Task: estimate the DFT (PBEsol) result for Pt2LuSi (space group P63/mmc, #194) (wavelength: 633, thickness: 10).
Answer: least plasma energy over polarisations 2.66 eV, ratio of the second-greatest to the greatest of the three principal plasma energies 1, reflectance at 633 nm 51 %, plasmonic quality −ε1/ε2 at 633 nm 0.24, lightness L* 71 and redness a* 8

Task: estimate the HSE06 hybrid DFT result for PbLi2SiO4 (space group I-42m, #121).
Answer: calculated least direct gap 4.56 eV

Task: estimate the r2SCAN meta-GGA result for ordered Na0.5Li0.5AlO2 (space group R-3m, #166).
Answer: density 3.53 g/cm³, energy above competing phases 18 meV/atom and cohesive energy 5.52 eV/atom

Q: What does rVV10 give for a 2D sheet of Ga2AlIn3Se6 (+2.4% equibiaxial in-plane strain)?
A: The hole mass (harmonic mean over directions) is 2.100 m_e, the energy relative to the unstrained cell is 8.454 meV/atom and the mean in-plane stress, positive in tension is 1.568 N/m.

Task: estimate the DFT (PBEsol) result for w-BN (space group P63mc, #186) ((11-20) in-plane biaxial strain of +1.6%).
Answer: mean electron mass 0.42 electron masses

Q: What does MACE-MPA-0 (machine-learned potential) give for AlBAs2 (space group P-4m2, #115) (-0.5% uniaxial deformation along [100])?
A: The volume is 18.5 Å³ per atom.

Q: What does r2SCAN+rVV10 give for Al6Li5H4 (space group R-3m, #166)?
A: The energy above competing phases is 36 meV/atom and the states at Fermi level is 0.16 per eV per atom.

Q: What does HSE06 hybrid DFT give for In3P2SBr (space group Pmn21, #31)?
A: The calculated band gap is 1.74 eV.

Q: What does HSE06 hybrid DFT give for AlCuTeSe (space group Pmm2, #25)?
A: The net moment is 0.00 μB per atom.

Q: What does DFT (PBE) give for InPtYb (space group Pnma, #62)?
A: The volume is 22.4 Å³ per atom.

Q: What does evGW0 give for AgSrP (space group P63/mmc, #194)?
A: The calculated band gap is 0.73 eV.

Task: estimate the r2SCAN meta-GGA result for fluorite-type Ga2Pt.
Answer: resistivity at 300 K 10.8 μΩ cm
In the lab, Ga2Pt (Fm-3m) shows a resistivity of 19.05 μΩ cm (single crystal, 293 K, four-probe).

Task: estimate the r2SCAN meta-GGA result for V5N4 (space group I4/m, #87).
Answer: volume 9.5 Å³ per atom

Q: What does r2SCAN meta-GGA give for HgLi2SCl2 (space group Cmc21, #36)?
A: The electronic permittivity is 3.34.

Q: What does r2SCAN meta-GGA give for ordered Hf0.5Zr0.5OF2 (space group C2, #5)?
A: The density is 6.08 g/cm³, the energy above competing phases is 9 meV/atom and the cohesive energy is 6.60 eV/atom.

Task: estimate the r2SCAN, of the electrons alone, at long wavelengths result for K2Te2 (space group P-62m, #189).
Answer: birefringence 0.824 and refractive index 2.088

Task: estimate the the learned potential PET-OMATPES, at its own relaxed structure and not DFT's result for V2SrF6 (space group P-31m, #162).
Answer: volume in a learned potential, at its own relaxed structure 14.82 Å³ per atom, formation energy in a learned potential, at its own relaxed structures -3.414 eV per atom and energy above rivals in a learned potential, at its own relaxed structures 24 meV per atom

Task: estimate the PET-OMat-S (machine-learned potential) result for Al2GaAs2Sb (space group I-4m2, #119).
Answer: shear modulus (Hill average) 33.54 GPa, Young's modulus (Hill average) 84.12 GPa, elastic constant C11 108.1 GPa, elastic constant C12 21.48 GPa, elastic constant C13 41.58 GPa and elastic constant C33 87.48 GPa

Q: What does DFT (PBE) give for ScAgO2 (space group P63/mmc, #194)?
A: The density is 5.44 g/cm³, the energy above competing phases is -26 meV/atom and the cohesive energy is 5.50 eV/atom.

Q: What does HSE06 hybrid DFT give for ordered CsIn0.5Al0.5F3 (space group Fm-3m, #225)?
A: The calculated band gap is 5.43 eV.

Q: What does r2SCAN+U give for NiCO3 (space group R-3c, #167)?
A: The density is 4.38 g/cm³ and the energy above competing phases is -135 meV/atom.
In the lab, it shows a density of 4.3886 g/cm³ (calcite type, 299 K, X-ray).

Task: estimate the an optimally tuned hybrid (PBE-based) result for zincblende AgI.
Answer: tuned share of exact exchange at short range 34.7 % and spread of the Wannier function that it's tuned on 5.78 Å²

Q: What does PET-OMAD-S (machine-learned potential) give for tetragonal LaVO4 (space group I41/amd)?
A: The lowest optical phonon at the zone centre (negative if imaginary) is 79.55 cm⁻¹.

Q: What does r2SCAN meta-GGA give for Si2CN (space group Pnnm, #58)?
A: The energy of formation is -0.54 eV per atom.

Q: What does DFT (PBE) give for Nb2FePdSn2 (space group I-42d)?
A: The density is 8.49 g/cm³ and the cohesive energy is 5.08 eV/atom.

Task: estimate the r2SCAN meta-GGA result for IrLi3 (space group P6/mmm, #191).
Answer: density 6.54 g/cm³, cohesive energy 3.07 eV/atom and states at Fermi level 0.349 per eV per atom

Task: estimate the PET-OMat-S (machine-learned potential) result for NiPdGeSi (space group Pm, #6) (-1% uniaxial deformation along [100]).
Answer: volume 14.4 Å³ per atom

Task: estimate the an optimally tuned hybrid (PBE-based) result for CsLiCdSe2 (space group I-4m2).
Answer: tuned share of exact exchange at short range 34.4 % and spread of the Wannier function that it's tuned on 2.75 Å²

Q: What does r2SCAN meta-GGA give for Al5Li (space group Cmmm, #65)?
A: The density is 2.45 g/cm³, the energy above competing phases is 30 meV/atom, the cohesive energy is 3.29 eV/atom and the states at Fermi level is 0.38 per eV per atom.

Task: estimate the r2SCAN+U+rVV10 result for FeO(OH)·H2O (space group Cm).
Answer: density 3.31 g/cm³ and energy above competing phases 110 meV/atom
When Fe(OH)3 (monoclinic, P21/c) is measured, the density is 3120 kg/m³.

Task: estimate the DFT (PBE) result for MoZrN2 (space group P-6m2, #187).
Answer: lattice constant a 3.007 Å, lattice constant c 5.640 Å, density 8.092 g/cm³, mean distance to the nearest neighbour 2.200 Å and shortest distance between two atoms 2.161 Å

Task: estimate the DFT (PBEsol) result for Y2Sc2Ge2C (space group I4/mmm).
Answer: density 5.00 g/cm³ and states at Fermi level 0.10 per eV per atom